{"formula": "IrGaLi4O6", "sg": "C2", "xc": "hybrid DFT (HSE06)", "calculated smallest direct gap [eV]": 1.43}
{"formula": "InCrBF6", "sg": "P1", "xc": "r²SCAN+U", "calculated smallest direct gap [eV]": 2.39}
{"formula": "BiIBr4", "sg": "C2/c", "xc": "r²SCAN+rVV10", "calculated smallest direct gap [eV]": 2.24, "calculated band gap with SOC [eV]": 1.46}
{"formula": "LiRbO", "sg": "Pnma", "xc": "hybrid DFT (HSE06)", "calculated smallest direct gap [eV]": 3.90, "calculated band gap with SOC [eV]": 3.85}
{"formula": "Ac2MgTiS6", "sg": "C2/m", "xc": "DFT (r2SCAN)", "calculated smallest direct gap [eV]": 1.19, "calculated band gap with SOC [eV]": 1.09}
{"formula": "alumotantite (TaAlO4)", "xc": "hybrid DFT (HSE06)", "calculated smallest direct gap [eV]": 5.04, "calculated band gap with SOC [eV]": 4.98, "calculated Eg^dir (with SOC) [eV]": 5.01}
{"formula": "C10H12Br2CuN4O2", "sg": "P-1", "xc": "hybrid DFT (HSE06)", "calculated smallest direct gap [eV]": 2.70}
{"formula": "BaF3", "sg": "P2_1/m", "xc": "DFT (r2SCAN)", "calculated smallest direct gap [eV]": 1.65}
{"formula": "TaY3O7", "sg": "P-1", "xc": "hybrid DFT (HSE06)", "calculated smallest direct gap [eV]": 5.26, "calculated band gap with SOC [eV]": 5.19, "calculated Eg^dir (with SOC) [eV]": 5.19}
{"formula": "C3H9AlO9", "sg": "R-3", "xc": "hybrid DFT (HSE06)", "calculated smallest direct gap [eV]": 7.14, "calculated band gap with SOC [eV]": 7.06}
{"formula": "tetragonal InAgS2", "case": "on the r2SCAN structure", "xc": "hybrid DFT (HSE06)", "calculated smallest direct gap [eV]": 1.47, "experiment": "band gap 1.9 eV (chalcopyrite)"}
{"formula": "GeV2Br6", "sg": "C2/m", "xc": "r²SCAN+U+rVV10", "calculated smallest direct gap [eV]": 2.71}
{"formula": "V2Nb2SrO11", "sg": "R-3m", "xc": "hybrid DFT (HSE06)", "calculated smallest direct gap [eV]": 3.58, "calculated band gap with SOC [eV]": 3.54, "experiment": "V2Nb2SrO11 (Cm): band gap 2.01 eV (powder, UV-vis diffuse reflectance)"}
{"formula": "Sr3Sn2", "sg": "P43212", "xc": "hybrid DFT (HSE06)", "calculated smallest direct gap [eV]": 0.82, "calculated band gap with SOC [eV]": 0.52, "calculated Eg^dir (with SOC) [eV]": 0.79}
{"formula": "VCuLiO4", "sg": "Imma", "xc": "r²SCAN+U", "calculated smallest direct gap [eV]": 1.91, "experiment": "optical gap 2.15 eV (single crystal, along b, ellipsometry on cooling)"}
{"formula": "BaHf4N6", "sg": "Cmcm", "xc": "hybrid DFT (HSE06)", "calculated smallest direct gap [eV]": 1.29, "theoretical density [g/cm³]": 10.45, "E_hull (compound itself excluded from the hull) [meV/atom]": 22}
{"formula": "MnP2O6", "sg": "C2/c", "xc": "hybrid DFT (HSE06)", "calculated smallest direct gap [eV]": 5.58}
{"formula": "Cu3K5O4", "sg": "Cmcm", "xc": "r²SCAN+U", "calculated smallest direct gap [eV]": 1.41}
{"formula": "HfCa2O4", "sg": "Pbam", "xc": "DFT (r2SCAN)", "calculated smallest direct gap [eV]": 4.37}
{"formula": "UAc2Tl2S6", "sg": "C2/m", "xc": "hybrid DFT (HSE06)", "calculated smallest direct gap [eV]": 2.62}
{"formula": "chalcopyrite MgSiP2", "case": "on the r2SCAN structure", "xc": "r²SCAN0", "calculated smallest direct gap [eV]": 2.82, "experiment": "band gap 2.34 eV (chalcopyrite, UV-vis-NIR transmittance)"}
{"formula": "AuHgRbS2", "sg": "P2/c", "xc": "hybrid DFT (HSE06)", "calculated smallest direct gap [eV]": 2.94, "calculated band gap with SOC [eV]": 2.42, "calculated Eg^dir (with SOC) [eV]": 2.88}
{"formula": "K2LiAlP2", "sg": "Ibam", "xc": "hybrid DFT (HSE06)", "calculated smallest direct gap [eV]": 2.98, "calculated band gap with SOC [eV]": 2.64}
{"formula": "TbCs3F6", "sg": "Fm-3m", "xc": "hybrid DFT (HSE06)", "remark": "4f levels left out", "calculated smallest direct gap [eV]": 7.75}
{"formula": "K2Cu(SeO4)2·6H2O Tutton's salt", "xc": "hybrid DFT (HSE06)", "calculated smallest direct gap [eV]": 4.62}
{"formula": "Mg2BaSb2", "sg": "P-3m1", "xc": "hybrid DFT (HSE06)", "calculated smallest direct gap [eV]": 2.15, "calculated band gap with SOC [eV]": 1.14, "calculated Eg^dir (with SOC) [eV]": 1.92}
{"formula": "Zn2P2Se6", "sg": "R-3", "xc": "hybrid DFT (HSE06)", "calculated smallest direct gap [eV]": 2.50, "calculated band gap with SOC [eV]": 2.21}
{"formula": "K3Gd(BO3)2", "sg": "Pnnm", "xc": "hybrid DFT (HSE06)", "calculated smallest direct gap [eV]": 4.81}
{"formula": "C18H10N2O2S2", "sg": "Cc", "xc": "hybrid DFT (HSE06)", "calculated smallest direct gap [eV]": 2.36, "calculated band gap with SOC [eV]": 2.35}
{"formula": "GaCrVO6", "sg": "P42nm", "xc": "hybrid DFT (HSE06)", "calculated smallest direct gap [eV]": 1.50}
{"formula": "AgSeH", "sg": "Ama2", "xc": "hybrid DFT (HSE06)", "calculated smallest direct gap [eV]": 1.30, "calculated band gap with SOC [eV]": 1.29}
{"formula": "CrTl2O4", "sg": "C2/m", "xc": "hybrid DFT (HSE06)", "calculated smallest direct gap [eV]": 3.15, "calculated band gap with SOC [eV]": 3.10, "calculated Eg^dir (with SOC) [eV]": 3.10}